Formula	Symmetry	Case	Theory	Volume [Å3/atom]	measured
tetragonal intermetallic Mg6GaAl	P4/mmm	-	DFT (PBEsol)	20.3	-
MgCdHg2Se4	I-42m	+2% biaxial strain in the (110) plane	DFT (PBEsol)	28.6	-
trigonal potassium scandium selenide (KScSe2)	P3m1	-	PET-OMAD-S+D3(BJ) (machine-learned potential)	26.4	-
monoclinic Li2SiS3	Cc	-	SevenNet-l3i5 (machine-learned potential)	19.9	-
TaWMoSi6	Fmm2	-	DFT (PBEsol)	13.7	-
AlTe	Fm-3m	+1.5% uniaxial strain along [001]	DFT-LDA	23.9	-
tetragonal lanthanum tungsten oxide (LaW8O24)	I4/mmm	-	r2SCAN+U	13.6	-
La3Si3Sb	P2/m	-	r2SCAN meta-GGA	28.1	-
monoclinic intermetallic Sr2Pt2Bi3	C2/m	-	r2SCAN+rVV10	27.0	-
rhombohedral intermetallic Ta2Co3Ag2	R3m	-	EAM (force field)	14.7	-
LaTaS4	I41/amd	-	r2SCAN+rVV10	28.1	-
monoclinic scandium selenide (ScSe2)	C2/m	-	r2SCAN meta-GGA	24.5	-
CaY	P4/nmm	-	r2SCAN meta-GGA	38.0	-
AlIn3Te4	Pm-3m	-	PET-OMAD-S (machine-learned potential)	28.0	-
tetragonal gadolinium tin nitride (GdSnN)	P4/nmm	under an applied pressure of 1 GPa	HSE06 hybrid DFT	22.4	-
monoclinic C4H7I2NS2	Cc	[010] axis strained uniaxially by +0.8%	PET-MAD-S 1.6 (machine-learned potential)	15.9	unstrained C4H7I2NS2 (Cc): volume = 15.58 Å³/atom (293 K, diffraction)